DFT results

When Sr₂AuAs in R3m is calculated with r2SCAN meta-GGA, the directionally averaged hole effective mass (harmonic mean) is 1.351 m_0 and the structural energy difference relative to the Fm3̄m form is 80.00 meV per atom.
When the dilute limit of Si doping in Y₇Rh₃ in P6₃mc is calculated with r2SCAN meta-GGA (remark: it replaces Rh; with a chemical potential of -1.79 eV for the replaced atom), the dissolution energy from the elemental solute is -1.49 eV.
We ran r2SCAN+rVV10 on C₁₄H₁₉NO₃S in P1̄ and found that its E_form is -0.2 eV per atom.
When CsCdP in I4₁/acd is calculated with r2SCAN+rVV10, the magnetization M is 0.0 μB/atom.
We ran r2SCAN meta-GGA on chalcopyrite AgGaSe₂ in I4̄2d and found that its atomic volume is 25 Å³/atom. As measured, it has a volume of 24.26 Å³/atom (diffraction).
We ran HLE16 on Sn₂ZnO₃ in P2₁/m and found that its electron effective mass m* is 0.65 m_0.
We ran r2SCAN+rVV10 on Cs₄LaCe₃Se₈ in R3̄m and found that its distance to the convex hull is 0.0 meV per atom, its cohesive energy per atom is 4.67 eV per atom and its ρ_calc is 5.09 g/cm3.
When InCrAsO₆ in P4₂nm is calculated with r2SCAN+SOC, the local orbital moment on Cr for spin quantisation along the c axis is -0.028 μ_B and the orbital magnetic moment of chromium with spins along the a axis is -0.033 μ_B.
We ran DFT (PBEsol) on MnNi₅Zn₆ in Immm and found that its a-axis length is 3.780 Å, its cell parameter along the b axis is 6.597 Å, its unit cell dimension c is 11.30 Å, its ρ_calc is 8.730 g/cm3, its nearest-neighbor distance averaged over all atoms is 2.479 Å and its shortest interatomic distance is 2.446 Å.
We ran r2SCAN+rVV10 on Ga₄BiAs₃ in Amm2 and found that its average linear thermal expansion coefficient at 1000 K is 7.3 ×10⁻⁶ K⁻¹ and its average linear thermal expansion coefficient at 1300 K is 7.4 ×10⁻⁶ K⁻¹.
When the (100) face of K₂Sn₃Te₅ in C2/m (13.6 Å thick film) is calculated with HSE06 hybrid DFT, the surface electron affinity (EA) is 3.4 eV.
We ran PET-OMAD-S (machine-learned potential) on ZrVW₄ in F4̄3m and found that its lowest q = 0 optical phonon frequency ν_opt (minus sign if imaginary) is 130.2 cm^-1.
When β-CsCoO₂ (double counting: following, kelvin: 600) is calculated with r2SCAN+DMFT at 600 K, the share of the density of states projected onto magnetic ions at the poorer gap edge in dynamical mean-field theory (0 if there is no gap or a wide band sets it) is 68 %.
We ran r2SCAN+U and HSE06 on BaCoO2 in P3121 and found that its static dielectric constant κ is 13.
When Suzuki-type Li₆MgBr₈ is calculated with r2SCAN meta-GGA (remark: without LO-TO splitting), the top zone-centre optical mode is 356 cm^-1.
When InAl₂PAs₂ in I4̄m2 (at 2 GPa) is calculated with DFT (PBEsol), the lowest q = 0 optical phonon frequency ν_opt (minus sign if imaginary) is 59.22 cm^-1, the κ_l,avg (300 K) is 16.03 W m-1 K-1, the in-plane (⊥ c) lattice thermal conductivity at 300 K is 18.72 W m-1 K-1 and the mean phonon thermal conductivity κ_ph at 300 K, excluding phonon-isotope scattering is 16.05 W m-1 K-1.